DFT results

## Rb$_2$KScBr$_6$ (C2/m)
r²SCAN+rVV10 results
calculated least direct gap: 3.76 eV

## Ca2PaPuAs4 (P2/m)
hybrid DFT (HSE06) results
calculated least direct gap: 0.09 eV

## Li2ScPuSe4 (P2/m)
hybrid DFT (HSE06) results
calculated least direct gap: 1.41 eV

## PdRuF$_6$ (P$\bar{3}$1c)
hybrid DFT (HSE06) results
calculated least direct gap: 2.34 eV

## beta-FeMoO₄
hybrid DFT (HSE06) results
calculated least direct gap: 2.28 eV

## TaP2NCl12 (C2/c)
hybrid DFT (HSE06) results
calculated least direct gap: 4.21 eV
calculated band gap with spin-orbit coupling: 4.10 eV
calculated least direct gap with spin-orbit coupling: 4.14 eV

## BiTaO$_4$ (Pnc2)
hybrid DFT (HSE06) results
calculated least direct gap: 4.62 eV
calculated band gap with spin-orbit coupling: 3.95 eV
calculated least direct gap with spin-orbit coupling: 4.00 eV
experiment: BiTaO4 (phase not stated): band gap = 2.7 eV; BiTaO4 (P-1): band gap = 3.06 eV (powder, UV-vis diffuse reflectance)

## BaMgSn (Pnma)
hybrid DFT (HSE06) results
calculated least direct gap: 0.29 eV
calculated band gap with spin-orbit coupling: 0.09 eV
calculated least direct gap with spin-orbit coupling: 0.18 eV

## SnMoO$_4$ (Cmmm)
hybrid DFT (HSE06) results
calculated least direct gap: 1.38 eV

## K$_2$GeP$_2$ (Ibam)
r²SCAN+rVV10 results
calculated least direct gap: 1.55 eV

## α-Cd$_3$P$_2$ (P4$_2$/nmc)
r²SCAN+rVV10 results
calculated least direct gap: 0.38 eV
experiment: band gap = 0.55 eV (tetragonal)

## VOF$_3$ (P2$_1$/c)
hybrid DFT (HSE06) results
calculated least direct gap: 5.43 eV
calculated band gap with spin-orbit coupling: 5.40 eV

## NiMoO$_3$ (R3c)
r²SCAN+U results
calculated least direct gap: 0.48 eV

## Rb2Al2P2S9 (Pmn21)
hybrid DFT (HSE06) results
calculated least direct gap: 3.69 eV
calculated band gap with spin-orbit coupling: 3.69 eV

## Li$_5$AlS$_4$ (P2$_1$/m)
hybrid DFT (HSE06) results
calculated least direct gap: 4.87 eV
calculated band gap with spin-orbit coupling: 4.68 eV

## ThMnPN (P4/nmm)
hybrid DFT (HSE06) results
calculated least direct gap: 1.68 eV
calculated band gap with spin-orbit coupling: 1.49 eV

## CsCdPdBr$_6$ (C2)
r²SCAN+rVV10 results
calculated least direct gap: 0.72 eV

## FeBeSi (Fdd2)
hybrid DFT (HSE06) results
calculated least direct gap: 1.64 eV

## SrTa$_2$Si$_4$O$_{14}$ (P2$_1$)
DFT (r2SCAN) results
calculated least direct gap: 4.63 eV

## SrCaSi$_2$P$_4$ (I$\bar{4}$)
hybrid DFT (HSE06) results
calculated least direct gap: 2.15 eV
calculated band gap with spin-orbit coupling: 2.03 eV

## K$_3$Ag$_2$CeBr$_9$ (P$\bar{3}$m1)
hybrid DFT (HSE06) results
calculated least direct gap: 1.09 eV
calculated band gap with spin-orbit coupling: 0.85 eV
calculated least direct gap with spin-orbit coupling: 0.94 eV

## Ra$_3$SeS$_2$ (P$\bar{3}$m1)
hybrid DFT (HSE06) results
calculated least direct gap: 3.20 eV
calculated band gap with spin-orbit coupling: 2.98 eV
calculated least direct gap with spin-orbit coupling: 2.98 eV

## C$_{32}$H$_{34}$N$_2$O$_2$S$_2$ (P$\bar{1}$)
hybrid DFT (HSE06) results
calculated least direct gap: 1.51 eV
calculated band gap with spin-orbit coupling: 1.11 eV

## BiGa$_3$(BO$_3$)$_4$ (R32)
hybrid DFT (HSE06) results
calculated least direct gap: 5.60 eV
calculated band gap with spin-orbit coupling: 4.37 eV
calculated least direct gap with spin-orbit coupling: 4.42 eV

## KCr$_3$Se$_3$ (P6$_3$/m)
DFT (r2SCAN) results
calculated least direct gap: 0.88 eV

## AgHf(BO$_3$)$_2$ (C2/c)
hybrid DFT (HSE06) results
calculated least direct gap: 1.89 eV
calculated band gap with spin-orbit coupling: 1.81 eV

## NH$_4$LaCl$_4$ (I4$_1$/a)
hybrid DFT (HSE06) results
calculated least direct gap: 5.67 eV
calculated band gap with spin-orbit coupling: 5.59 eV

## CrC$_6$O$_6$ (Pnma)
revPBE results
remark: it relaxed far from the starting structure
calculated least direct gap: 3.83 eV

## KCaPS4 (P21/m)
hybrid DFT (HSE06) results
calculated least direct gap: 3.81 eV
calculated band gap with spin-orbit coupling: 3.73 eV

## Nd$_2$MgRuO$_6$ (P2$_1$/c)
hybrid DFT (HSE06) results
remark: 4f levels left out
calculated least direct gap: 1.92 eV

## MgNi$_2$IrO$_6$ (R3)
hybrid DFT (HSE06) results
calculated least direct gap: 1.05 eV

## Bi$_2$MgO$_4$ (C2/m)
hybrid DFT (HSE06) results
calculated least direct gap: 3.74 eV
calculated band gap with spin-orbit coupling: 3.15 eV
calculated least direct gap with spin-orbit coupling: 3.66 eV